DFT results

a learned potential, on a structure that the potential relaxed and DFT didn't predicts that KCrH4 (space group R-3m) has a V_MLIP (MLIP-relaxed geometry, not DFT-relaxed) of 11.74 Å3/atom, a formation energy from a machine-learning potential on its own relaxed structure without DFT relaxation of -0.030 eV per atom and a ML-potential decomposition energy (negative if stable, structure relaxed by the potential and not by DFT) of 95 meV atom⁻¹.

a learned potential, on a structure that the potential relaxed and DFT didn't gives W10CoSi (space group P4mm) a V_MLIP (MLIP-relaxed geometry, not DFT-relaxed) of 15.10 Å3/atom, a formation energy from a machine-learning potential on its own relaxed structure without DFT relaxation of 0.038 eV per atom and a ML-potential decomposition energy (negative if stable, structure relaxed by the potential and not by DFT) of 135 meV atom⁻¹.

a learned potential, on a structure that the potential relaxed and DFT didn't gives diberyllium boride (space group P42/mnm) a V_MLIP (MLIP-relaxed geometry, not DFT-relaxed) of 8.81 Å3/atom, a formation energy from a machine-learning potential on its own relaxed structure without DFT relaxation of 0.300 eV per atom and a ML-potential decomposition energy (negative if stable, structure relaxed by the potential and not by DFT) of 349 meV atom⁻¹. When Be2B (Fm-3m) is measured, the volume is 8.49 Å³/atom (diffraction) and the formation enthalpy is -16.7 kcal/mol (298 K).

a learned potential, on a structure that the potential relaxed and DFT didn't gives Sb5Te4 (space group P-3m1) a V_MLIP (MLIP-relaxed geometry, not DFT-relaxed) of 30.79 Å3/atom, a formation energy from a machine-learning potential on its own relaxed structure without DFT relaxation of -0.046 eV per atom and a ML-potential decomposition energy (negative if stable, structure relaxed by the potential and not by DFT) of 48 meV atom⁻¹.